First-principles data

AsAu5V (P4/mmm)
functional: HSE
remark: not the ground state
volume: 19 Å³ per atom

GaSe (Cm)
functional: PET-OMAD-S+D3(BJ) (machine-learned potential)
volume: 23 Å³ per atom
experiment: GaSe (P63/mmc): volume = 24.13 Å³/atom (diffraction)

GaO2SbSe (P4mm), (001) in-plane biaxial strain of -0.75%
functional: HSE
volume: 16 Å³ per atom

Cd3GaIn4Zr8 (I4/mmm)
functional: r²SCAN
volume: 21 Å³ per atom

Ru3Si2Zn (P4/mmm), under an applied pressure of 12 GPa
functional: r²SCAN
volume: 12 Å³ per atom

Ag2Te (P42_12)
functional: r2SCAN+rVV10
volume: 25 Å³ per atom
experiment: Ag2Te (P21/c): volume = 22.56 Å³/atom (297 K, diffraction)

SrFeSi (P4/nmm)
functional: r2SCAN+rVV10
volume: 24 Å³ per atom

ordered PbS0.2Se0.8 (C2/m), (001) in-plane biaxial strain of +2%
functional: HSE
volume: 30 Å³ per atom

half-Heusler NiSbY
functional: PET-MAD-S 1.6 (machine-learned potential)
volume: 21 Å³ per atom
experiment: volume = 20.96 Å³/atom (diffraction)

MoNi3O6 (P-1)
functional: r2SCAN+U
volume: 10 Å³ per atom

InMg7 (I4/mmm)
functional: r²SCAN
volume: 22 Å³ per atom

C10H14Cl2F5N3Ti (C2/c)
functional: r2SCAN+rVV10
volume: 10 Å³ per atom

NNiSr (Pnma)
functional: r²SCAN
volume: 17 Å³ per atom

KEuGeS4 (P21)
functional: HSE06+D3
volume: 24 Å³ per atom
experiment: volume = 25.33 Å³/atom (167 K, diffraction)

wurtzite AsB
functional: GGA-PBEsol
volume: 14 Å³ per atom
experiment: AsB (F-43m): volume = 13.63 Å³/atom (diffraction)

AgGa5In2 (P2_1/m)
functional: r²SCAN
volume: 20 Å³ per atom

B3InP2Sb2 (P3m1)
functional: GGA-PBEsol
volume: 18 Å³ per atom

AsAu2PZr (P3m1)
functional: r2SCAN+rVV10
volume: 19 Å³ per atom

AlAsO4 (P2_1)
functional: r²SCAN
volume: 16 Å³ per atom
experiment: AlAsO4 (P3121): volume = 13.63 Å³/atom (293 K, diffraction)

Ba3O5Sn (I4/mcm)
functional: r²SCAN
volume: 18 Å³ per atom

ordered Ga0.75Al0.25P0.5Sb0.25As0.25 (P1), under an applied pressure of 2 GPa
functional: PET-MAD-S 1.6+D3(BJ) (machine-learned potential)
volume: 22 Å³ per atom

Li2Mn3O8Sn (Cmc2_1)
functional: r2SCAN+U
volume: 10 Å³ per atom

In3Pt2 (P-3m1), uniaxial strain ε = -3% along [11-20]
functional: GGA-PBEsol
volume: 20 Å³ per atom

MgPd2Si2 (Fmmm)
functional: r²SCAN
volume: 16 Å³ per atom